First-principles data

Nb6MoW3 in No. 38 was studied in DFT-r2SCAN (remark: without LO-TO splitting), where its top zone-centre optical mode equals 246 cm⁻¹.
Within DFT-r2SCAN, Ti2BC in No. 63 is found to have an optical absorption per unit volume of a small spherical particle in water between 400 and 700 nm of 12 μm²/μm³ and an optical absorption per unit volume of a small spherical particle in water between 700 and 1350 nm of 5.4 μm²/μm³.
Within DFT-r2SCAN, AuGaCr4S8 in No. 216 (T = 600 K) is found to have a κ_lat of 2.1 W/m·K, a phonon thermal conductivity of the isotopically pure crystal of 2.1 W/m·K, a κ_ph with boundary scattering for 100 nm grains of 1.6 W/m·K, a thermal diffusivity due to phonons of 0.96 mm²/s, an isochoric heat capacity per unit volume of 2.20 MJ/(m³ K) and an anharmonic linewidth/frequency (heat-capacity-weighted, %) of 2.8.
Within DFT-PBEsol, Al2B3N5 in I-4m2 (at 2 GPa) is found to have a lowest optical-branch frequency at the BZ center (negative for an imaginary mode) of 204.8 cm⁻¹, a mean electronic dielectric constant ε_∞ of 4.804, an orientationally averaged refractive index in the long-wavelength limit of 2.192 and a signed birefringence (n_ε − n_ω) of -0.015.
InP0.6875Sb0.3125/Al0.5Ga0.5Sb on GaSb(001) was studied in HSE06 with spin–orbit coupling, where its valence band offset ΔE_v (positive if lower in Al0.5Ga0.5Sb) equals -0.238 eV and its theoretical E_g(Al0.5Ga0.5Sb) equals 1.184 eV.
Sc5Ti3N8(10-11) in No. 166 (terminated by half a layer of Sc2Ti2 over 4 N) was studied in DFT-r2SCAN, where its surface energy γ̄ (mean of top and bottom surfaces) equals 3.28 J/m2 and its directionally averaged mean tensile surface stress f equals -1.6 N/m.
Within DFT-r2SCAN, CuNiSe2 in No. 2 is found to have a R at λ = 450 nm of 39 %, a R at λ = 550 nm of 47 %, a R at λ = 633 nm of 50 % and a R at λ = 650 nm of 52 %.
a bilayer with WSi2N4 on top of WSeTe was studied in r2SCAN+rVV10 with HSE06 band edges, where its conduction band offset ΔE_c (positive if lower in WSeTe) equals 0.141 eV.
Within DFT-r2SCAN, Ca3Au4In7 in No. 12 is found to have a C46 of 2.4 GPa.
Within DFT-r2SCAN, pyrite-type CuTe2(110) (terminated by half a layer of Te over CuTe, Te and CuTe) is found to have a work function φ of 5.01 eV.
alpha-N in No. 205 (strained +1.5% in shear between [001] and [110]) was studied in DD-r2SCANH, where its theoretical E_g (direct) equals 14.55 eV. When N2 (Pa-3) is measured, the optical gap is 8.5 eV (film, 6 K, VUV absorption).
Within SG4, Ti3TaC2N2 in No. 166 (+2.25% equibiaxial strain in (10-10)) is found to have a density of states within about 0.2 eV of the Fermi energy of 0.361 states/eV per atom.
Within r2SCAN with spin–orbit coupling, electron transport in La3Au3Sb4 in No. 220 (remark: The undoped crystal's own electrons and holes change the coefficient by 10 μV/K or more up to 10¹⁸ per cm³ at 600 K and up to 10¹⁹ at 900 K, and the second set's often at heavier doping and lower temperature too. Those values hang on the gap, and on giving electrons and holes the same relaxation time. r2SCAN usually makes a gap too narrow. HSE06 gives these bands a gap of 0.77 eV) is found to have a Seebeck coefficient (1e+18 cm⁻³ doping, 300 K) of -433 μV/K, a Seebeck coefficient (1e+19 cm⁻³ doping, 300 K) of -246 μV/K, a Seebeck coefficient (1e+20 cm⁻³ doping, 300 K) of -122 μV/K and a Seebeck coefficient (1e+21 cm⁻³ doping, 300 K) of -40 μV/K.
CaAg2GeSe4 in No. 23 was studied in r2SCAN+rVV10 (remark: has imaginary modes), where its frequency of the most unstable phonon mode equals -41 cm⁻¹.
Within HISS, Sr2N2Cl in No. 15 (remark: without LO-TO splitting) is found to have a top zone-centre optical mode of 1366 cm⁻¹.
Within PET-OMat-S (machine-learned potential), NiCd2Zn3O6 in No. 146 is found to have a lowest optical-branch frequency at the BZ center (negative for an imaginary mode) of 64.96 cm⁻¹.
Within DFT-r2SCAN, Nd3Pd5Sn5 in No. 12 is found to have an ω_p of 2.66 eV, a root-mean-square Fermi velocity of 3.85 ×10⁵ m/s, a ρ_0 × λ of 29.4 ×10⁻¹⁶ Ω m², a ħω_p,min of 1.68 eV, a maximum plasma frequency of 3.62 eV and a ρλ along the most favorable axis of 16.7 ×10⁻¹⁶ Ω m².
Ru substituting for Ir in VIr3 in Pm-3m (1 in 24) was studied in DFT-PBEsol, where its density of states within about 0.4 eV of the Fermi energy equals 0.658 states/eV per atom.
The (001) surface of Gd5Au2Sb in I4/mcm (ending in half a plane of Sb over 2 Gd) was studied in DFT-r2SCAN, where its work function φ equals 3.64 eV.
Mg8RuIr2 in No. 71 was studied in DFT-r2SCAN, where its Ru 4d projected DOS at the Fermi level (states/eV per Ru atom) equals 0.68 and its Ir 5d projected DOS at the Fermi level (states/eV per Ir atom) equals 0.35.
Within PBEsol+DMFT, TiAgIn in No. 216 is found to have a largest paramagnetic-state d-shell local moment at long times of 0.076 μ_B and a largest instantaneous d-shell magnetic moment of 1.701 μ_B.
CaMgSe2 in P4/mmm was studied in DFT-r2SCAN, where its lowest optical-branch frequency at the BZ center (negative for an imaginary mode) equals 81.30 cm⁻¹.
Fe5As in No. 65 was studied in DFT-r2SCAN, where its bandwidth of hyperbolic dispersion equals 0.00 eV and its average interband ε₂ between 800 and 2500 nm equals 38.
AgAu4Bi in No. 216 was studied in DFT-HSE06, where its theoretical E_g equals 0.00 eV.